| formula | space group | system | theory | remark | result | experimental value |
|---|---|---|---|---|---|---|
| LuOs2Al10 | Cmcm | - | DFT-r2SCAN | - | plasma frequency ωp 2.11 eV; root-mean-square Fermi velocity 3.21 ×10⁵ m/s; ρλ 38.7 ×10⁻¹⁶ Ω m²; lowest plasma frequency ωp 1.86 eV; ħω_p (max) 2.30 eV; resistivity–mean free path product along the best axis 33.7 ×10⁻¹⁶ Ω m² | - |
| KAg2PSe4 | I-42m | (100) surface, 13.7 Å film | DFT-HSE06 | - | surface ionization energy 5.21 eV | - |
| CsBaPaS4 | I4mm | - | r2SCAN+rVV10 | - | basal-plane hole effective mass 1.2 mₑ; hole eff. mass (c direction) 0.75 mₑ | - |
| wurtzite indium monophosphide | - | p-type conduction | HSE06 + spin-orbit coupling | - | maximum PF/τ at 300 K with a Seebeck coefficient of at least 100 μV/K in magnitude 6.1 ×10¹⁰ W/(m K² s); maximum PF/τ at 600 K with a Seebeck coefficient of at least 100 μV/K in magnitude 23 ×10¹⁰ W/(m K² s) | - |
| GaSb/CdS0.6875Se0.3125 interface (substrate: InAs(110)) | - | - | HSE06 + spin-orbit coupling | - | Ev(GaSb) - Ev(CdS0.6875Se0.3125) 1.746 eV; calculated Eg(GaSb) 0.619 eV; calculated Eg(CdS0.6875Se0.3125) 1.617 eV | - |
| (Al2O3)0.65(Ta2O5)0.35 glass | - | - | r2SCAN+rVV10 | a learned potential made the glass | constant-volume specific heat (harmonic approximation, 100 K) 0.155 J/g·K; constant-volume specific heat (harmonic approximation, 150 K) 0.248 J/g·K; constant-volume specific heat (harmonic approximation, 200 K) 0.327 J/g·K; constant-volume specific heat (harmonic approximation, 250 K) 0.390 J/g·K; constant-volume specific heat (harmonic approximation, 300 K) 0.439 J/g·K; constant-volume specific heat (harmonic approximation, 400 K) 0.506 J/g·K | - |
| Ca2Na2SeTeF2 | No. 99 | - | SevenNet-0 (machine-learned potential) | - | lowest ω_opt(Γ) (< 0 if imaginary) 34.70 cm^-1 | - |
| CuAg7 | No. 123 | - | DFT-r2SCAN | - | bulk modulus B0 108 GPa | - |
| delafossite LaCuO2 | R-3m | interstitial O | r2SCAN with HSE06 band edges | further charges may be stable | E(0/-) - E_VBM 2.05 eV; E_CBM - E(0/-) 1.82 eV; E(-/2-) - E_VBM 2.58 eV; E_CBM - E(-/2-) 1.29 eV | - |
| CaIrInSn | No. 36 | - | DFT-r2SCAN | - | bulk modulus B0 82 GPa | - |
| Mg2Cd2HgSeTe4 | No. 8 | (010)-plane biaxial strain: -3%, cell clamped out of plane | DFT-PBEsol | - | lowest ω_opt(Γ) (< 0 if imaginary) 17.70 cm^-1 | - |
| L10 MnNi | No. 123 | - | DFT (LDA) | - | lowest ω_opt(Γ) (< 0 if imaginary) 264.1 cm^-1 | - |
| Sc11Nb3O24 | No. 1 | O_i | r2SCAN with HSE06 band edges | - | number of unpaired spins in charge state +2 0.00; number of unpaired spins in charge state +1 1; number of unpaired spins in charge state 0 0.00; number of unpaired spins in charge state -2 0.00 | - |
| Tl2CN2 | P-1 | - | HSE06+D3 | - | magnetic moment 0.00 Bohr magnetons per atom | - |
| Ba2HoRuO6 | Fm-3m | - | DFT-r2SCAN | - | Ba root mean square displacement (1D RMSD) at 0 K 0.037 angstrom; Ho root mean square displacement (1D RMSD) at 0 K 0.028 angstrom; Ru root mean square displacement (1D RMSD) at 0 K 0.029 angstrom; O root mean square displacement (1D RMSD) at 0 K 0.061 angstrom | - |
| CaTcO3 | No. 62 | - | DFT-r2SCAN | - | Néel point 558 K; mean-field ordering temperature 755 K; paramagnetic Curie–Weiss temperature -700 K; energy span of the magnon dispersion 158 meV; max. magnon speed 54 km/s | Néel temperature = 800 K (roughly, by neutron diffraction) |